crystal & symmetry & system & functional & remark & result & experiment \\
\hline
tetragonal Ag$_{2}$MnSiSe$_{4}$ & No. 121 & - & r2SCAN+rVV10 & - & shear modulus 13.1 GPa; Young's modulus 36.5 GPa; Poisson ratio 0.40; density 5.22 g/cm³; hydrostatic bulk modulus 58.2 GPa; universal anisotropy index 0.51 & - \\
triclinic C$_{12}$H$_{18}$Cu$_{4}$I$_{4}$N$_{4}$ & No. 2 & - & r2SCAN+rVV10 & - & hole mass (along a) 0.68 m_e & - \\
Y5Ge3 on InAs(110) & - & - & r2SCAN with HSE06 band edges & this method failed its lab check & electron barrier -0.34 eV; hole barrier 0.58 eV & - \\
monoclinic intermetallic Mg$_{2}$Ir$_{2}$Sn & No. 15 & - & DFT-r2SCAN & - & states at Fermi level with spin-orbit coupling 0.18 per eV per atom & - \\
c-zirconium(IV) nitride & No. 220 & - & DFT-r2SCAN & - & hydrostatic bulk modulus 194 GPa & bulk modulus 213 GPa (equation of state) \\
W7Co6 & R-3m & - & DFT-r2SCAN & - & states at the Fermi level 0.84 per eV per atom & - \\
tetragonal intermetallic NiRh$_{4}$ & No. 87 & V$_\text{Rh}$ migration, path: the easiest & r2SCAN on a learned potential's paths & - & migration barrier 1.47 eV & - \\
triclinic BaCrP$_{2}$O$_{7}$ & No. 2 & - & r2SCAN+U & - & electrons per atom (filled shells, Ba 5p) 6.0; band centre from the valence band top (filled shells, Ba 5p) -12.32 eV; electrons per atom (filled shells, Cr 3d) 4.4; band centre from the valence band top (filled shells, Cr 3d) -1.27 eV; electrons per atom (filled shells, P 3p) 1.1; band centre from the valence band top (filled shells, P 3p) -7.25 eV & - \\
amorphous Ge44S56 & - & - & r2SCAN+rVV10 & a learned potential made the glass & density 3.313 g/cm³; Young's modulus 28.505 GPa; mean coordination 2.833; mean bond length 2.303 Å; formation energy -0.211 eV/atom & - \\
monoclinic C$_{4}$H$_{16}$I$_{4}$N$_{2}$O$_{2}$Sn & No. 14 & - & r2SCAN+rVV10 & - & hole mass (along b) 0.16 m_e; hole mass (at 5° from c) 0.17 m_e; hole mass (at 5° from the normal to the bc plane) 0.78 m_e & - \\
Cs2CrRhS4 & C2/c & - & r2SCAN+rVV10 & - & formation energy -1.0 eV per atom & - \\
Wadsley–Roth Nb$_{9}$VO$_{25}$ & - & - & DFT-r2SCAN & - & electron effective mass 1.70 electron masses & - \\